Calculated properties

AgGaCl₃Br (P1), -1% [100] uniaxial strain by HSE06 → a-axis length 6.223 angstrom, unit-cell parameter c 6.750 angstrom, theoretical density 3.010 g/cm³, ⟨dNN⟩ 2.291 angstrom, shortest Cl–X distance (X in the first shell) 2.192 angstrom, maximum first-shell Cl–neighbour separation r_max 2.196 angstrom
C₃₅H₂₇N₃O₂ (C2) by r²SCAN+rVV10 shifted to the HSE06 gap → RI at 589 nm (vibration direction 18° from a) 1.77, n at 589 nm along the indicatrix axis 59° from the crystallographic c axis 1.84, RI at 589 nm (along b) 1.88
TiRhAu (Imm2) by r²SCAN → Im ε_inter at ħω = 3 eV 26, Im ε_inter at ħω = 5 eV 10
Co₇Al₂ (P3̄m1) by HSE03 (remark: doubtful) → volume per atom 12.0 Å³/atom
LiTl(IO₃)₄ (P1̄) by r²SCAN+rVV10 → hole eff. mass (30° from bc-plane normal) 2.3 m_e, effective mass of holes in a direction inclined at 14° to [101] 4.1 m_e, hole effective mass at 24° from the normal to the ac plane 7.7 m_e
Bi₂OS₂ (P4/nmm), Te_S (4-fold site), with 25% tellurium by HSE06+D3 (remark: doubtful) → calculated maximum bandgap in the neighbourhood of the Fermi energy 0.785 eV, calculated HOMO-LUMO gap 0.785 eV [experiment: undoped Bi2OS2 (tetragonal layered, CeOBiS2 type, P4/nmm): band gap 0.99 eV (powder, diffuse reflectance)]
CsOsWO₆ (Imma) by r²SCAN → energy separation to the next valence band of the same spin 0.05 eV
Cu2SiSe3 (Imm2), neutral Se-on-Cu antisite, 30-atom cell by HSEsol → density of states within about 0.4 eV of the Fermi energy 0.205 states/eV per atom
YScIn (I4mm) by r²SCAN → In-site Vzz -5.26 ×10²¹ V/m², (Vxx − Vyy)/Vzz at the In site 0.00, absolute value of the nuclear quadrupole coupling constant of indium 98.3 MHz, highest-frequency In NQR line 16.4 MHz
Ta₂NiSe₆ (C2/m) by r²SCAN+rVV10 → DOS at the Fermi level 0.18 per eV per atom
monoclinic ZrO₂ (P2₁/c), La_Zr-La_Zr by r²SCAN (remark: the host may rearrange around La_Zr–La_Zr(0)) → (0/2−) level relative to the valence band maximum 0.47 eV
Tm₄O₄(BO₃)Cl (P2₁/c), Be_B by r²SCAN with HSE06 band edges → PL band width W(300 K) for electron capture by the 0 state 0.73 eV
SrAg₂SnS₄ (I222) by r²SCAN → avg. on-site spring constant k of Ag 57 N/m, avg. on-site spring constant k of Sr 37 N/m, avg. on-site spring constant k of Sn 236 N/m, avg. on-site spring constant k of S 110 N/m
CaPtZn₂ (Pnma) by r²SCAN → volume per atom 19.0 Å³/atom
Ga₂S₃ (I4₁md), +2% [001] uniaxial strain by HSE06 → average lateral strain -0.273 %
YPtAg (Cmcm) by r²SCAN → nearest-neighbour Ag–Ag distance 2.81 angstrom, dNN(Pt–Ag) 2.88 angstrom, dNN(Y–Pt) 2.90 angstrom
ZrNb₂Co (P2₁/m) by r²SCAN → plasma energy ħω_p 3.58 eV, rms band velocity at the Fermi level 2.96 ×10⁵ m/s, interconnect figure of merit ρλ 12.2 ×10⁻¹⁶ Ω m², minimum unscreened plasma frequency 2.64 eV, plasma frequency along the direction where it is highest 4.91 eV, ρλ along the most favorable axis 6.88 ×10⁻¹⁶ Ω m²
Tb₂Mn₁₂P₇ (P6̄) by r²SCAN → Fermi-level DOS projected onto Tb 5d orbitals (per eV per Tb atom) 0.47, Fermi-level DOS projected onto Mn 3d orbitals (per eV per Mn atom) 0.68, Fermi-level DOS projected onto P 3p orbitals (per eV per P atom) 0.10
Ge-III, negative charge carriers (e⁻) by r²SCAN+SOC (remark: The undoped crystal's own electrons and holes change the coefficient by 10 μV/K or more up to 10¹⁸ per cm³ at 900 K, and the second set's often at heavier doping and lower temperature too. Those values hang on the gap, and on giving electrons and holes the same relaxation time. r2SCAN usually makes a gap too narrow. HSE06 gives these bands a gap of 0.93 eV) → max. power factor/τ (Seebeck magnitude ≥ 100 μV/K, T = 300 K) 5.1 ×10¹⁰ W/(m K² s), max. power factor/τ (Seebeck magnitude ≥ 100 μV/K, T = 600 K) 95 ×10¹⁰ W/(m K² s)
CrNiRu₃ (P2₁/m) by r²SCAN → Cr-site Vzz -1.18 ×10²¹ V/m², (Vxx − Vyy)/Vzz at the Cr site 0.63, absolute value of the nuclear quadrupole coupling constant of chromium 4.29 MHz, highest-frequency Cr NQR line 2.28 MHz, Ni-site Vzz -0.75 ×10²¹ V/m², (Vxx − Vyy)/Vzz at the Ni site 0.61
K₂MgGeTe₄ (I4̄2m) by r²SCAN+rVV10 → volume per atom 32.5 Å³/atom
ZrAu₂Zn₃ (P6/mmm) by r²SCAN → modulus of rigidity (G) 58.0 GPa, tensile modulus 153 GPa, ν 0.31, theoretical density 11.2 g/cm³, bulk modulus under hydrostatic loading 137 GPa, A^U 0.14
Fe(110)/B-terminated ScB₂(112̄1) by r²SCAN+rVV10 → work of interfacial separation per unit area 4.68 J/m^2, adhesion energy Wad (capped at twice the metal's surface energy) 4.68 J/m^2, contact angle θ 50 degrees, interlayer distance at the interface 1.37 angstrom
HfP₂S₆ (P4₂/m) by r²SCAN → root-mean-square displacement of hafnium along the c axis at 298 K 0.090 angstrom, √⟨u_⊥c²⟩ of Hf at 298 K 0.116 angstrom, root-mean-square displacement of phosphorus along the c axis at 298 K 0.091 angstrom, √⟨u_⊥c²⟩ of P at 298 K 0.113 angstrom, root-mean-square displacement of sulfur along the c axis at 298 K 0.118 angstrom, √⟨u_⊥c²⟩ of S at 298 K 0.133 angstrom